compound  symmetry  system  theory  remark  result  observed
alpha-B  R3̄m, no. 166  +1.5% uniaxial strain along [11-20], other dimensions held  r2SCAN meta-GGA  -  computed min. direct gap 2.196 eV  B (amorphous): smallest direct gap = 2.08 eV (298 K, onset of direct absorption, tentative assignment, 0.37 um film, optical absorption)
Na₂(H₂SeO₃)(SeO₄)·H₂O  Cmc2₁, no. 36  -  r2SCAN meta-GGA  signs depend on the cell's orientation  second-order nonlinear coefficient d31 -0.95 pm/V; second-order nonlinear coefficient d32 -0.90 pm/V; second-order nonlinear coefficient d33 0.64 pm/V  -
NiSi2 on GaAs(110)  -  -  r²SCAN with HSE06 band edges  this method failed a lab check: a barrier's change between two contacts on one III–V crystal; this method failed a lab check: a barrier's change between two nitrides or other such compounds on Si or Ge  Schottky barrier Φ_n 0.57 eV; Schottky barrier Φ_p 0.66 eV  -
BaCoNiAs₂  I4̄m2, no. 119  -  r2SCAN meta-GGA  -  formation energy from the elements -0.70 eV/atom  -
LiHfPtAl  F4̄3m, no. 216  pair: Al Hf  PET-MAD scaled to r²SCAN, in a cluster expansion on structures that the potential relaxed and DFT didn't  -  antisite fraction at 1000 K (MLIP cluster expansion scaled to DFT) 0.0 %; ordering energy from an MLIP-based cluster expansion, scaled to DFT 196 meV atom⁻¹  -
NdInO₃  P6₃cm, no. 185  -  HSE06 hybrid DFT  4f levels left out  computed minimum direct band gap 3.83 eV  NdInO3 (Pnma): optical gap = 4.13 eV (powder, diffuse reflectance)
CdC₁₂N₂H₁₀Br₂  P1̄, no. 2  -  r²SCAN+rVV10  -  average electron effective mass 5.90 mₑ  -
CuAlP₂Se₆  R3, no. 146  -  r²SCAN+rVV10  -  formation energy relative to the convex hull 0.0 meV atom⁻¹; cohesive energy 3.48 eV/atom; density 4.52 g/cm^3  -